pyrite-type ZnSe2 (Pa-3, No. 205) by r2SCAN -> effective LO phonon energy ħω_LO 21 meV
monoclinic nickel ruthenium antimonide (NiRu3Sb8) (P2/m, No. 10), Mössbauer hyperfine parameters of 99Ru by r2SCAN -> mean IS (vs. metallic Ru) -0.56 mm/s
tetragonal strontium zinc tungsten oxide (Sr2ZnWO6) (I4/m, No. 87) by r2SCAN -> unit-cell parameter a 5.587 Å, c 8.053 Å, ρ 6.877 g/cm^3, nearest-neighbor distance averaged over all atoms 2.075 Å
monoclinic rubidium yttrium scandium telluride (Rb2YScTe4) (P2/m, No. 10), substitutional F on the Te site, 2m site (0.24, 0, 0.7), most favorable growth conditions for the defect by r2SCAN+rVV10 with HSE06 band edges -> formation energy (charge +1, Fermi level at VBM) -0.33 eV, formation energy (charge 0, Fermi level at VBM) 1.37 eV
rhombohedral YbOCl (R-3m, No. 166) by r2SCAN+rVV10 -> saturation magnetization 0.21 T; vs experiment: saturation moment per atom 0.5333 μB (layered trigonal R-3m, single crystal, in a saturating field, along c, 1.8 K, vibrating sample magnetometry)
orthorhombic lithium thallium oxide (LiTlO) (Pmmn, No. 59) by r2SCAN+rVV10 -> average QTAIM atomic volume of Li 2.9 Å3, average QTAIM atomic volume of Tl 29.2 Å3, average QTAIM atomic volume of O 16.7 Å3
monoclinic Ca6As2NS (P21/c, No. 14) by r2SCAN -> volume per atom 24.3 Å3/atom
monoclinic K3Pb(HF2)F6 (C2/c, No. 15) by r2SCAN -> theoretical energy gap 4.23 eV
orthorhombic iron phosphide (FeP) (Cmcm, No. 63) by PBEsol -> lowest ω_opt(Γ) (< 0 if imaginary) 138.6 cm-1
cubic intermetallic CaHfIrAl (F-43m, No. 216) by PBEsol (remark: doubtful) -> hole effective mass mh* harmonically averaged over directions 0.700 m₀
RuY electrode on a-Al2O3 by r2SCAN (remark: a learned potential made the glass) -> vacuum work function of the separated metal slab 2.82 eV, unrelaxed Wad 2.67 J m⁻²
monoclinic Rb2PbGe2S6 (C2/c, No. 15) by r2SCAN+rVV10 -> average QTAIM atomic volume of Rb 28.4 Å3, average QTAIM atomic volume of Pb 25.5 Å3, average QTAIM atomic volume of Ge 12.6 Å3, average QTAIM atomic volume of S 33.0 Å3
orthorhombic intermetallic Hf6Ti6Al3In (Fmm2, No. 42) by PBEsol -> volume per atom 18.5 Å3/atom
orthorhombic strontium magnesium zinc fluoride (SrMg2ZnF8) (Cmmm, No. 65) by r2SCAN -> maximum polar LO phonon wavenumber 598 cm-1
orthorhombic La3GaOS5 (Pnma, No. 62) by r2SCAN -> electron–LO-phonon coupling constant αe 1.51, conduction-band polaron binding energy 58 meV, polaron-renormalized electron effective mass 0.71 m₀, dimensionless Fröhlich hole–phonon coupling constant 1.82, stabilisation energy of the hole polaron 70 meV, hole-polaron mass m_pol 1.1 m₀
MgPtAs (F-43m), neutral As-on-Pt antisite, 48-atom cell, from the pure elements by HSE06 (remark: doubtful: it includes the strain energy of another functional's geometry) -> formation enthalpy 1.04 eV